Calculated properties

Q: What does DFT (LDA) give for In2PSb (P-4m2)?
A: The minimum optical phonon frequency ω$_{min}$ at the Γ point (imaginary modes negative) is 48.91 1/cm.

Q: What does DFT-PBEsol give for intermetallic Ti$_2$In (I4/mmm, no. 139)?
A: The minimum optical phonon frequency ω$_{min}$ at the Γ point (imaginary modes negative) is 121.8 1/cm.

Task: estimate the DFT-PBEsol result for AlBNAs (R3m, no. 160) (+2.4% biaxial strain parallel to (10$\bar{1}$0)).
Answer: minimum optical phonon frequency ω$_{min}$ at the Γ point (imaginary modes negative) 154.3 1/cm

Q: What does DFT-PBEsol give for alpha-lithium oxide (-1% biaxial strain parallel to (001))?
A: The minimum optical phonon frequency ω$_{min}$ at the Γ point (imaginary modes negative) is 459.9 1/cm and the lattice contribution to the c-axis thermal conductivity at 300 K is 22.71 W m⁻¹ K⁻¹.

Task: estimate the PBE+D3(BJ) result for 2H-tin disulfide (P$\bar{3}$m1, no. 164).
Answer: minimum optical phonon frequency ω$_{min}$ at the Γ point (imaginary modes negative) 199.6 1/cm

Task: estimate the DFT-PBE result for B2 ruthenium monosilicide (+1.5% uniaxial deformation along [110]).
Answer: minimum optical phonon frequency ω$_{min}$ at the Γ point (imaginary modes negative) 186.3 1/cm

Q: What does DFT-PBEsol give for intermetallic NiAgIn$_2$ (Fm$\bar{3}$m, no. 225)?
A: The minimum optical phonon frequency ω$_{min}$ at the Γ point (imaginary modes negative) is 80.91 1/cm.

Task: estimate the DFT-PBEsol result for intermetallic V$_3$Co (Pm$\bar{3}$n, no. 223).
Answer: minimum optical phonon frequency ω$_{min}$ at the Γ point (imaginary modes negative) 169.2 1/cm

Q: What does DFT-PBEsol give for anatase-type SnO2 (I41/amd)?
A: The minimum optical phonon frequency ω$_{min}$ at the Γ point (imaginary modes negative) is 144.3 1/cm, the κ$_l$,avg (300 K) is 19.70 W m⁻¹ K⁻¹, the κ$_L$ (⊥ c, 300 K) is 22.73 W m⁻¹ K⁻¹, the lattice contribution to the c-axis thermal conductivity at 300 K is 13.63 W m⁻¹ K⁻¹ and the orientation-averaged phonon thermal conductivity at 300 K for isotopically pure material is 20.17 W m⁻¹ K⁻¹.
When SnO2 (P42/mnm) is measured, the thermal conductivity is 30.4 W/(m K) (328 K). When SnO2 (rutile, P42/mnm) is measured, the thermal conductivity is 55 W/(m K) (in the basal plane). When SnO2 (tetragonal, P42/mnm) is measured, the thermal conductivity is 51.4 W/(m K) (single crystal, along c, 298 K, laser flash).

Task: estimate the SevenNet-0 (machine-learned potential) result for LiBaBi (P-62m) (-1% uniaxial strain along [0001]).
Answer: minimum optical phonon frequency ω$_{min}$ at the Γ point (imaginary modes negative) 29.83 1/cm

Task: estimate the DFT-PBEsol result for alpha-Ti (P63/mmc).
Answer: minimum optical phonon frequency ω$_{min}$ at the Γ point (imaginary modes negative) 128.0 1/cm, ab-plane electron-phonon resistivity at 300 K 52.78 micro-ohm cm, phonon resistivity ρ$_{ph}$ parallel to c at T = 300 K 50.66 micro-ohm cm, electron-phonon coupling strength λ 0.652 and electron mean free path λ (300 K) 2.525 nm
When Ti (P63/mmc) is measured, the resistivity is 45.35 μΩ cm (single crystal, in the basal plane, 273 K), the resistivity is 48 μΩ cm (single crystal, along c, 273 K) and the electron–phonon coupling constant is 0.38 (by McMillan's formula, from Tc and Debye temperature, mu* = 0.13).

Q: What does SevenNet-0 (machine-learned potential) give for Cs2CuAsF6 (P4/mmm)?
A: The minimum optical phonon frequency ω$_{min}$ at the Γ point (imaginary modes negative) is -448.4 1/cm.